When a (110) slab of K2PdAs2 (No. 63) (terminated by K over As, from the bulk band edges) is calculated with HSE, the surface ionisation energy is 2.5 eV.
We ran r2SCAN with HSE06 band edges on Mg_{Ga} in ZnInGaO4 (No. 63) (remark: further charges may be stable) and found that its ZPL position for electron capture by a center of charge 0 is 1.47 eV, its relaxation energy for electron capture in charge state 0 is 0.95 eV, its average phonon energy ⟨ħω⟩ for electron trapping at a defect of charge 0 is 46 meV, its lower-bound Huang-Rhys factor for capture of an electron by the defect with charge 0 is 20.7 and its classical ΔEb for nonradiative electron capture at charge 0 is 0.07 eV.
We ran LDA on ordered GaSb0.4As0.6 (No. 119) and found that its mean atomic volume is 24 Å^3/atom.
Experiment gives BeAl2O4 (Pnma) a band gap of 9.0 eV (single crystal, 300 K, estimate from VUV reflection and luminescence excitation spectra). Experiment gives BeAl2O4 (chrysoberyl, Pnma) a density of 3.73 g/cm³. When BeAl2O4 (No. 227) is calculated with HSE, the theoretical smallest valence-to-conduction band separation at the same k-point is 8.70 eV, the mass density is 3.72 g cm⁻³ and the ΔE vs. competing phases is 55 meV per atom.
When Hf3Zr5C4S2O2 (Pm) is calculated with r²SCAN, the mean atomic volume is 14 Å^3/atom.
We ran HSE on NbBO4 (I41/amd) (temperature: 300) and found that its largest eigenvalue of the κl tensor at 300 K (HSE06 + BTE) is 49.71 W/m-K, its mean lattice contribution to the thermal conductivity at 300 K with all elements monoisotopic (Boltzmann equation, HSE06) is 40.79 W/m-K, its HSE06-BTE ratio of four-phonon to total scattering for heat-conducting modes at T = 300 K is 2.3 %, its phonon mean-free-path at a normalised accumulated thermal conductivity of 0.5 at 300 K (Peierls–Boltzmann equation, HSE06) is 110.7 nm, its κL along a at 300 K (HSE06, BTE) is 36.04 W/m-K and its b-axis lattice thermal conductivity at 300 K (HSE06, phonon BTE) is 36.04 W/m-K.
When YCu4P2 (No. 136) is calculated with r²SCAN, the nearest-neighbour Cu–P distance is 2.32 Å and the nearest-neighbour Y–P distance is 2.88 Å.
We ran r²SCAN on Mn4Fe2P3 (No. 38) and found that its mean atomic volume is 12 Å^3/atom.
When CaSn2S4 (No. 62) is calculated with r2SCAN+rVV10, the principal EFG component Vzz at the Ca site is 0.81 ×10²¹ V/m², the η of the EFG at Ca is 0.17, the size of the Ca NMR quadrupolar coupling CQ is 0.804 MHz and the Ca NQR frequency ν_NQR (highest line) is 0.172 MHz.
When Li4Ce3USe8 (No. 166) is calculated with r²SCAN, the energy above the ground-state hull is 9 meV per atom, the energy of cohesion is 4.58 eV/atom, the mass density is 5.41 g cm⁻³ and the formation energy per atom including spin-orbit coupling is -1.830 eV/atom.
Experiment gives unstrained TaCr2 (P63/mmc) a volume of 14.11 Å³/atom (diffraction). When cubic Laves phase TaCr2 (+1% [111] uniaxial strain) is calculated with BEEF-vdW, the mean atomic volume is 14 Å^3/atom.
We ran HSE06 with spin–orbit coupling on Hf2Pt2AlSb (No. 122) and found that its σa/τ (undoped, 600 K) is 4.3e-05 ×10¹⁸ per Ω m s, its σa/τ (undoped, 900 K) is 0.0047 ×10¹⁸ per Ω m s, its intrinsic c-axis conductivity per unit relaxation time (σc/τ) at T = 600 K is 3.6e-05 ×10¹⁸ per Ω m s and its intrinsic c-axis conductivity per unit relaxation time (σc/τ) at T = 900 K is 0.0039 ×10¹⁸ per Ω m s.
When Gd(IO3)3 (P21/c) is calculated with r²SCAN, the μ_0M_s is 0.41 T.
When YAgSb2 (P4/nmm) is calculated with r²SCAN, the (ρλ)_max (worst transport axis) is 76.6 ×10⁻¹⁶ Ω m².
We ran r²SCAN on YbNiC2 (Amm2) and found that its modulus of rigidity is 96.1 GPa, its elastic modulus (E) is 235 GPa, its negative ratio of transverse to axial strain is 0.22, its mass density is 8.91 g cm⁻³, its bulk modulus B is 131 GPa and its universal anisotropy factor AU is 0.57.
When Tl3RuBr7 (No. 1) is calculated with r2SCAN+rVV10, the electron effective mass for density of states calculations is 2.5 m_e, the effective density of states in the conduction band at 300 K is 9.7e+19 cm^-3, the E(next same-spin CB) − E(lowest CB) is 0.14 eV, the hole effective mass mh* is 3.0 m_e, the density of states effective mass of holes is 4.3 m_e and the hole effective density of states (Nv) at 300 K is 2.3e+20 cm^-3.
We ran r2SCAN shifted to the HSE06 gap on Li3Tc2O6 (C2/m) and found that its theoretical energy difference ΔE (absorption onset minus band gap) is 0.09 eV, its direct optical absorption onset E_onset at 10 μm⁻¹ is 0.67 eV, its direct-transition absorption coefficient α(589 nm) is 19 per μm and its ideal solar cell efficiency for a 0.5 μm thick absorber with direct absorption only is 12.6 %.
When Cu2Si (No. 65) is calculated with r²SCAN, the unscreened Drude plasma energy is 7.21 eV, the lowest of the three principal unscreened plasma energies is 6.89 eV, the lowest plasmon energy is 18.02 eV, the plasmonic quality factor −ε1/ε2 at 633 nm is 0.74, the solar absorptance αs (opaque) is 29 % and the daylight transmittance of a 10 nm film is 25 %.
We ran MS2 on InGaAlP3 (No. 156) and found that its hole effective mass (harmonic mean over directions) is 0.287 m_e.
When ThRhAl (No. 189) is calculated with PBEsol+DMFT at 600 K with a fixed double counting, the magnetic-ion share of the DMFT DOS at the gap edge where that share is smaller (0 if gapless or if a wide band sets the gap) is 0.00 %.
When Y2CS (No. 166) (T/K = 600) is calculated with r²SCAN, the κph is 5.6 W/m-K, the kL (no isotope scattering) is 5.6 W/m-K, the lattice thermal conductivity at a grain size of 100 nm is 4.4 W/m-K, the phonon thermal diffusivity is 2.7 mm²/s, the constant-volume heat capacity is 2.10 MJ/(m³ K) and the heat-capacity-weighted anharmonic phonon linewidth as a percentage of frequency is 3.4.
We ran r2SCAN+rVV10 on Am(H2SO4)2(HSO4)2 (No. 2) and found that its m(Am) is 6.32 Bohr magnetons.
When KNa2FeH6 (No. 2) is calculated with HSE, the theoretical electronic band gap is 3.5 eV.
When ZnSb2O6 (P42/mnm) is calculated with PBE+D3, the ΔHf is -1.4 eV/atom.